MgSc$_{3}$Pd$_{2}$ (P4/mmm) by r2SCAN+SOC => computed E$_{g}$ 0.00 eV
Hf$_{x}$V$_{1-x}$N (x = 0.5) (Fm$\bar{3}$m), random substitutional alloy by r2SCAN => mean absolute spin magnetic moment within V atomic spheres 1.58 μ_B
GaGeSb (P$\bar{3}$m1), n-type conduction by r2SCAN + SOC (remark: The undoped crystal's own electrons and holes change the coefficient by 10 μV/K or more up to 10²⁰ per cm³ at 300 K, up to 10²⁰ at 600 K and up to 10²⁰ at 900 K, and the second set's often at heavier doping and lower temperature too. Those values, of which some even have their sign reversed, hang on the overlap, and on giving electrons and holes the same relaxation time. r2SCAN can close a real gap) => S (900 K, doping 1e+18 cm⁻³) -1 μV/K, S (900 K, doping 1e+19 cm⁻³) -4 μV/K, S (900 K, doping 1e+20 cm⁻³) -29 μV/K, S (900 K, doping 1e+21 cm⁻³) -61 μV/K
NaLi$_{2}$Co(CO$_{3}$)(PO$_{4}$) (P2$_{1}$) by HSE06 => magnitude of the largest Co magnetic moment within atomic spheres 2.62 μ_B
HfB$_{2}$O$_{5}$ (P2$_{1}$/c), n-type conduction by r2SCAN + SOC => S (600 K, doping 1e+18 cm⁻³) -728 μV/K, S (600 K, doping 1e+19 cm⁻³) -530 μV/K, S (600 K, doping 1e+20 cm⁻³) -334 μV/K, S (600 K, doping 1e+21 cm⁻³) -155 μV/K
wurtsalt ZnZrN$_{2}$ by evGW@r2SCAN => computed largest energy gap near the Fermi level 3.024 eV, computed occupied-unoccupied gap 3.024 eV
SrPd$_{2}$ZnGa (I$\bar{4}$m2) by r2SCAN => cell volume per atom 20.1 Å3/atom
NiAs-type niobium monosulfide (P6$_{3}$/mmc) by PBEsol => ρλ perpendicular to the c-axis 7.765 10⁻¹⁶ Ω m², ρλ along the c-axis 7.652 10⁻¹⁶ Ω m²
boron nitride (P$\bar{6}$m2), under uniaxial strain of +1.5% in the [0001] direction, other dimensions fixed by rVV10 => lowest optical-branch frequency at the BZ center (negative for an imaginary mode) 43.58 cm-1
cubic GaN(110) on tetragonal AlInP$_{2}$(112) [zincblende (110)] by r2SCAN+rVV10 => work of separation W$_{sep}$ 1.69 J/m2, shortest interatomic distance across the interface 1.80 Å, interface dipole barrier -0.40 eV
Ni4Al (I4/m) by EAM (force field) => polycrystalline shear modulus in the Voigt-Reuss-Hill approximation 53.47 GPa, aggregate Young's modulus Y (VRH) 141.0 GPa, stiffness matrix element C11 187.5 GPa, stiffness matrix element C12 91.30 GPa, stiffness matrix element C13 109.5 GPa, stiffness matrix element C33 169.1 GPa
BaAg$_{2}$S$_{2}$ (P$\bar{3}$m1), n-type conduction by HSE06 + SOC => maximum power factor per unit relaxation time (PF/τ) at 300 K 1.9 ×10¹⁰ W/(m K² s), maximum power factor per unit relaxation time (PF/τ) at 600 K 5.1 ×10¹⁰ W/(m K² s), maximum power factor per unit relaxation time (PF/τ) at 900 K 9.2 ×10¹⁰ W/(m K² s)
ordered AlAs$_{0.6}$Sb$_{0.4}$ (Imm2) by PET-MAD-S 1.6 (machine-learned potential) => lowest optical-branch frequency at the BZ center (negative for an imaginary mode) 59.63 cm-1, κ$_{l}$,avg (300 K) 31.66 W/(m·K), direction-averaged lattice contribution to the thermal conductivity at 300 K with every element isotopically pure 32.09 W/(m·K)
Ni$_{2}$IrZn$_{8}$ (Cmmm) by r2SCAN => optical dielectric constant (real part, 633 nm) -9.1, dielectric loss factor ε″ at 633 nm wavelength 13
La$_{2}$AgP$_{2}$O (C2/m) by r2SCAN => √⟨u_a²⟩ of P at 298 K 0.110 Å, u$_{rms}$(P) along b at 298 K 0.091 Å, u$_{rms}$,∥c(P, 298 K) 0.089 Å, √⟨u_a²⟩ of O at 298 K 0.092 Å, u$_{rms}$(O) along b at 298 K 0.084 Å, u$_{rms}$,∥c(O, 298 K) 0.088 Å
SrAu6Al (P4/mmm) by r2SCAN => unscreened Drude plasma energy 5.41 eV, minimum Drude plasma frequency over polarization directions 5.30 eV, Q$_{LSP}$ (−ε′/ε″) at 633 nm 1.4, percentage of solar radiation absorbed by an opaque slab 27 %, visible light transmission (VLT) through a 10 nm film 41 %, spectral extent of optical hyperbolicity 0.00 eV
alpha-platinum dioxide (P$\bar{3}$m1) by r2SCAN+rVV10 => enthalpy of formation -0.60 eV per atom; vs lab value: PtO2 (phase not stated): formation enthalpy = -133.98 kJ/mol (298 K)
ordered InAs$_{0.25}$P$_{0.75}$ (P$\bar{4}$3m), Se dopant on a P site (Se$_{\mathrm{P}}$), growth conditions most conducive to defect formation by r2SCAN+rVV10 with HSE06 band edges (remark: further charges may be stable) => formation energy with the Fermi level at midgap -0.18 eV
Sr$_{2}$RhIrO$_{8}$ (P$\bar{1}$) by r2SCAN => electric field gradient V$_{zz}$ at Sr -4.51 ×10²¹ V/m², Sr quadrupolar asymmetry parameter η$_{Q}$ 0.67, magnitude of the Sr quadrupole coupling constant 33.3 MHz, maximum strontium nuclear quadrupole resonance (NQR) frequency 5.34 MHz, electric field gradient V$_{zz}$ at Rh 4.72 ×10²¹ V/m²
Heusler Ru$_{2}$TiSi by HSE06 => computed E$_{g}$ 0.73 eV; vs lab value: band gap = 0.24 eV (polycrystal)
TiVSi$_{2}$ (Pmn2$_{1}$) by PBEsol => lowest optical-branch frequency at the BZ center (negative for an imaginary mode) 181.2 cm-1
ZrO$_{2}$(CO$_{2}$) (C2) by r2SCAN+rVV10 => computed E$_{g}$ 4.26 eV
La2Au4Ga3Sb (P-4m2) by r2SCAN => magnitude of the Sb quadrupole coupling constant 141 MHz, maximum antimony nuclear quadrupole resonance (NQR) frequency 42.3 MHz
Mg$_{3}$In$_{4}$ (I4/mmm) by r2SCAN => nearest-neighbour bond length d(Mg–In) 3.00 Å